tetragonal NiCuAl2 intermetallic [P4/mmm, #123] was studied in PET-OMat-S (machine-learned potential), where its volume equals 12.6 Å³ per atom. Within r2SCAN+U, monoclinic magnesium manganese oxide (MgMnO2) [C2/m, #12] is found to have a volume of 10.2 Å³ per atom. rhombohedral nickel manganese oxide (NiMnO3) [R3c, #161] was studied in r2SCAN+rVV10, where its volume equals 9.2 Å³ per atom. Within SevenNet-l3i5 (machine-learned potential), orthorhombic TiSiO4 (titanium orthosilicate) [Cmmm, #65] is found to have a volume of 9.3 Å³ per atom. Within DFT (PBE), AlB2-type niobium diboride is found to have a volume of 9.3 Å³ per atom. rhombohedral PtAu intermetallic [R-3m, #166] was studied in r2SCAN meta-GGA, where its volume equals 16.3 Å³ per atom. Within MACE-MPA-0 (machine-learned potential), rhombohedral AlBP2 [R3m, #160] (biaxially strained by -1.5% in the (11-20) plane) is found to have a volume of 15.8 Å³ per atom. Within rev-vdW-DF2, tetragonal lithium strontium nitride (LiSrN) [P4_2/mmc, #131] is found to have a volume of 17.9 Å³ per atom. alpha-tin (biaxially strained by +1.5% in the (001) plane) was studied in GFN1-xTB (tight binding), where its volume equals 34.8 Å³ per atom. In experiments on unstrained Sn (Fd-3m), the volume is 34.19 Å³/atom (diffraction). Within DFT (PBE), monoclinic tungsten titanium tin sulfide (WTi2SnS8) [C2/m, #12] (uniaxially strained by -1% along [001]) is found to have a volume of 21.2 Å³ per atom. Within Stillinger-Weber (force field), zincblende cadmium selenide is found to have a volume of 27.7 Å³ per atom. In experiments on CdSe (P63mc), the volume is 28.05 Å³/atom (diffraction). Within vdW-DF-C09, rutile-type osmium dioxide is found to have a volume of 10.6 Å³ per atom. Experiment gives it a volume of 10.75 Å³/atom (diffraction).